[r²SCAN+U+rVV10] vanadium oxymonochloride (VOCl) (space group Pmmn, no. 59): volume = 16.4 Å³/atom [experimental value: volume 16.44 Å³/atom (diffraction)]